Q: What does DFT (r2SCAN) give for Fe3CoPtNi7 (space group Pmmm) (-0.5% biaxial strain in the (001) plane)?
A: The average DOS within approximately ±0.4 eV of the Fermi level is 0.564 states/eV per atom, the near-EF spin polarization is -50.42 % and the maximum atom-resolved spin moment is 3.136 μ_B.

Task: estimate the r2SCAN+rVV10 result for monoclinic NbTeSeI₂ (space group C2/m).
Answer: hull distance 15 meV/atom, E_coh per atom 3.56 eV per atom, theoretical density 5.80 g/cm3 and ΔEf with SOC -0.573 eV per atom

Task: estimate the DFT (r2SCAN) result for tetragonal Cu₂InAlS₄ (space group I4̄) (remark: without LO-TO splitting).
Answer: highest phonon wavenumber at q = 0 (without LO–TO splitting) 425 cm⁻¹

Task: estimate the DFT (r2SCAN) result for trigonal Yb₃Co₂H₁₂ (space group P3̄m1).
Answer: interband ε2 at 0.5 eV 19, interband ε2 at 0.75 eV 10, interband ε2 at 1 eV 6.2, interband ε2 at 1.25 eV 5.1, interband ε2 at 1.5 eV 3.2 and interband ε2 at 2 eV 1.0

Q: What does r2SCAN+U give for langasite Ba₃Fe₃TaSi₂O₁₄?
A: The barium 5p occupation number per atom is 5.9, the centroid of the occupied Ba 5p PDOS (E_VBM = 0) is -10.21 eV, the iron 3d occupation number per atom is 5.7, the centroid of the occupied Fe 3d PDOS (E_VBM = 0) is -5.16 eV, the tantalum 5d occupation number per atom is 2.3 and the centroid of the occupied Ta 5d PDOS (E_VBM = 0) is -3.44 eV.

Q: What does DFT (r2SCAN) give for monoclinic La₂CuPN (space group P2₁/m)?
A: The interband ε2 at 3 eV is 8.0 and the interband ε2 at 5 eV is 8.1.

Q: What does DFT-PBEsol give for tetragonal Cs₂K₂Mg₄SbP₃ (space group I4mm) (in the unit cell of Cs₂K₂Mg₄SbAs₃)?
A: The lowest optical-branch frequency at the BZ center (negative for an imaginary mode) is 43.97 cm⁻¹.

Task: estimate the r2SCAN+rVV10 result for rhombohedral RbK₃AcBi₃S₈ (space group R32).
Answer: E_form -1.25 eV per atom

Q: What does DFT (r2SCAN) give for TbCuAs2 (space group P4/nmm) (remark: 4f levels left out)?
A: The theoretical energy gap is 0.00 eV.

Task: estimate the a dielectric-dependent hybrid + spin-orbit coupling result for the junction between β-Ga₂O₃ and β-AlGaO₃ on a (010) β-Al₀.₂₅Ga₁.₇₅O₃ substrate (remark: this method failed a lab check: barrier for holes).
Answer: valence band offset of the first layer with respect to the second layer 0.008 eV

Task: estimate the DFT (r2SCAN) result for orthorhombic Ba₃AlO₄F (space group Pnma).
Answer: hull distance 0.0 meV/atom, E_coh per atom 5.73 eV per atom and theoretical density 5.62 g/cm3

Q: What does r2SCAN+rVV10 with HSE06 band edges give for Zn (0001) deposited on CeO₂ (111)?
A: The electron barrier height is 0.84 eV.

Task: estimate the r2SCAN+U result for monoclinic CaLaFeMoO₆ (space group Pc).
Answer: modulus of the molybdenum nuclear quadrupole coupling e²Qq/h 5.15 MHz and highest zero-field quadrupole resonance frequency of the Mo nuclei 1.54 MHz

Task: estimate the DFT (r2SCAN) result for monoclinic Sc₈Ga₂Ge (space group C2/m).
Answer: magnetic moment per atom 0.22 μ_B/atom

Q: What does DFT-PBEsol give for trigonal KLiBe₂As₂ (space group P3̄m1)?
A: The lowest optical-branch frequency at the BZ center (negative for an imaginary mode) is 79.45 cm⁻¹.

Task: estimate the DFT (r2SCAN) result for cubic YAgAu₂ (space group Fm3̄m).
Answer: C11 109 GPa, C12 98.2 GPa and C44 30.5 GPa

Q: What does DFT (r2SCAN) give for RbC10 (space group Im-3)?
A: The shortest C–C distance is 1.42 Å and the dNN(Rb–C) is 3.29 Å.

Q: What does DFT (r2SCAN) give for Sr4GeN4 (space group C2/c)?
A: The root-mean-square displacement of Sr along one axis at 0 K is 0.041 Å, the root-mean-square displacement of Ge along one axis at 0 K is 0.036 Å and the root-mean-square displacement of N along one axis at 0 K is 0.062 Å.

Q: What does r2SCAN with HSE06 band edges give for the Mo–AlP (001) interface (remark: this method failed a lab check: a barrier's change between two contacts on one III–V crystal; this method failed a lab check: a barrier's change between two nitrides or other such compounds on Si or Ge)?
A: The electron barrier height is 0.58 eV and the hole barrier height is 1.68 eV.

Q: What does DFT (r2SCAN) give for a configurationally random alloy of YLaO₃ (space group Ia3̄)?
A: The E_form is -3.75 eV per atom.

Q: What does MS0 give for HfSn2C3 (space group P3m1)?
A: The directional harmonic mean hole mass ⟨1/mh*⟩⁻¹ is 0.472 mₑ.

Task: estimate the DFT (r2SCAN) result for RhPdAl (space group I4mm).
Answer: average net Bader charge per Rh atom -1.22 e, average net Bader charge per Pd atom -0.87 e and average net Bader charge per Al atom 2.09 e

Task: estimate the r2SCAN+rVV10 result for monoclinic Au₂SbF₈ (space group C2/m) (remark: may be too low, without LO-TO splitting).
Answer: phonon cutoff frequency 703 cm⁻¹

Q: What does DFT (r2SCAN) give for orthorhombic LaIrAl (space group Pnma)?
A: The C11 is 168 GPa, the C12 is 55.8 GPa, the C13 is 83.6 GPa, the C22 is 151 GPa, the C23 is 60.6 GPa and the C33 is 134 GPa.

Task: estimate the r2SCAN+rVV10 result for orthorhombic Tl₃Mg₂Cl₇ (space group Cmmm).
Answer: electron density-of-states effective mass 1.2 mₑ, Nc at room temperature 3.4e+19 cm⁻³, energy of the next conduction band above the lowest one 0.06 eV, valence-band hole effective mass 1.3 mₑ, effective hole mass for density of states calculations 1.3 mₑ and effective density of states in the valence band at room temperature 3.6e+19 cm⁻³

Task: estimate the DFT (r2SCAN) result for orthorhombic CeCuInS₃ (space group Cmcm).
Answer: mean atoms-in-molecules (AIM) basin volume for Ce 18.2 Å³, mean atoms-in-molecules (AIM) basin volume for Cu 13.1 Å³, mean atoms-in-molecules (AIM) basin volume for In 28.2 Å³ and mean atoms-in-molecules (AIM) basin volume for S 27.8 Å³

Q: What does DFT (r2SCAN) give for monoclinic LuYSi₂O₇ (space group C2)?
A: The volume per atom is 12.8 Å^3/atom.

Task: estimate the r2SCAN with HSE06 band edges result for substitutional Cl on the O site in triclinic hafnium titanate (space group P1̄) (2i Wyckoff site with reduced coordinates (0.22, 0.08, 0.88)) (remark: further charges may be stable).
Answer: emission FWHM at room temperature for hole capture in charge state 0 0.55 eV

Task: estimate the DFT (r2SCAN) result for Cu7Al (space group Fm-3m).
Answer: unscreened plasma energy ħω_pl 7.9 eV, ⟨v_F²⟩^(1/2) 1.01 ×10⁶ m/s, Allen–Dynes logarithmically averaged phonon energy 18 meV, α²F(ω)/ω-weighted RMS phonon energy 22 meV, λ⟨(ħω)²⟩ 86 meV² and median phonon energy weighted by α²F(ω)/ω 18 meV

Q: What does r2SCAN with HSE06 band edges give for a missing O atom in rhombohedral CaSi(BO₃)₂ (space group R3̄)?
A: The spectral width of the emission at room temperature (e⁻ capture, initial q = +1) is 0.99 eV.

Task: estimate the DFT (r2SCAN) result for tetragonal Fe₅Si₃ (space group P4/mmm).
Answer: bulk modulus 173 GPa
Experimentally, Fe5Si3 (P63/mcm) has a bulk modulus of 172 GPa (Synchrotron XRD to 96 GPa).

Q: What does r2SCAN with HSE06 band edges give for Zn on S's site in MgZnS2 (space group P-4m2) (remark: further charges may be stable)?
A: The ZPL energy for hole capture by the +1 charge state is 2.07 eV, the E_rel (h⁺ capture at q = +1) is 0.85 eV, the average phonon energy for hole capture in charge state +1 is 24 meV, the classical activation barrier to radiationless hole capture at a centre of charge +1 is 0.44 eV, the PL band maximum ħω_max for radiative capture of a VBM hole in charge state +1 is 1.22 eV and the emission FWHM at room temperature for hole capture in charge state +1 is 0.51 eV.